DFT results

1. orthorhombic LaSiH in Cmcm: r²SCAN electrical resistivity at 300 K 34.4 μΩ-cm
2. rock-salt TaC, pressurized to 16 GPa: r²SCAN mean atomic volume 10.6 Å³/atom; vs measured: TaC (Fm-3m) at ambient pressure: volume 11.04 Å³/atom (diffraction)
3. defect chalcopyrite CdGa2S4 in I-4, at 6 GPa: LDA directionally averaged hole effective mass (harmonic mean) 0.356 m_e; vs measured: CdGa2S4 (I-4) at ambient pressure: hole mass 0.59 m_e (single crystal, 10 K, analysis of measured exciton spectra)
4. rhombohedral MgHgSe2 in R3m, under biaxial strain of +2% in the (10-10) plane: GGA-PBEsol strain energy per atom 4.214 meV per atom, average in-plane stress (tensile positive) 1.200 GPa
5. LaOBiS2 in P4/nmm, sheet, 1 layer: LDA cleavage energy E_cl 0.53 J/m²
6. Ba2MgWS6 in Fm-3m: HSE calculated minimum direct energy gap 0.476 eV
7. tetragonal K2MgF4 in I4/mmm: rev-vdW-DF2 E_f -3.27 eV/atom
8. tetragonal RbIn(OH)4 in I-4: HSE calculated E_g 4.78 eV
9. orthorhombic AlInAsSb in Pmm2: GGA-PBEsol lowest Γ-point phonon frequency excluding acoustic modes (imaginary reported as negative) 53.62 1/cm
10. cubic GaHg in P213: rev-vdW-DF2 (remark: doubtful: it includes the strain energy of another functional's geometry) E_f 0.07 eV/atom
11. orthorhombic RbFeO2 in Pna21: r2SCAN+U magnetization M 0.00 μB/atom
12. hexagonal MgB2: GGA-PBEsol electron mean free path at 300 K 19.73 nm
13. B2 TiRu: GGA-PBEsol E_f -0.76 eV/atom; vs measured: formation enthalpy -154 kJ/mol (calorimetry)
14. tetragonal AlTaO4 in I41md: r²SCAN ρ 7.30 g/cm^3, cohesive energy E_c 6.99 eV/atom; vs measured: AlTaO4 (alumotantite, Pbcn): density 7.47 g/cm³
15. monoclinic AgNO3·H2O in C2: r2SCAN+rVV10 effective electron mass m_n* in the direction of lowest mass 0.54 m_e, effective electron mass m_n* in the direction of largest mass 8.92 m_e, conduction-band density of states effective mass 1.44 m_e, energy of the next band above the CBM at the same k-point, relative to the CBM 0.75 eV, minimum interband spacing to the next-higher band over near-edge electron states 0.69 eV, hole effective mass in the lightest direction 2.13 m_e
16. rhombohedral Ac2Al2I in R-3m: r2SCAN+rVV10 mean atomic volume 32.0 Å³/atom
17. orthorhombic Sc2Se2S in Immm: HSE calculated E_g 1.15 eV
18. TaWC in P3m1, on the lattice of TaNbC: r²SCAN (remark: without LO-TO splitting) highest optical phonon frequency at Γ 616 1/cm
19. tetragonal RbAgTe in P4/nmm: GGA-PBE calculated lowest direct bandgap 0.76 eV
20. tetragonal TlCu2Se2 in I4/mmm: r2SCAN with the coupling to phonons r2SCAN Sommerfeld coefficient 6.55 mJ/(mol K²)
21. Th4Si3Te2 in P-3m1: r²SCAN modulus of rigidity 40 GPa, Young's modulus 104 GPa
22. orthorhombic Fe3PdPt2 in Cmmm: r2SCAN+rVV10 mean atomic volume 13.7 Å³/atom
23. monoclinic LuBi2S4Cl in C2/m: r2SCAN+rVV10 ε(0) 46.9
24. RbNa3TiS4 in R3m: HSE calculated lowest direct bandgap 3.99 eV, ρ 1.95 g/cm^3, E_hull (compound itself excluded from the hull) 6 meV per atom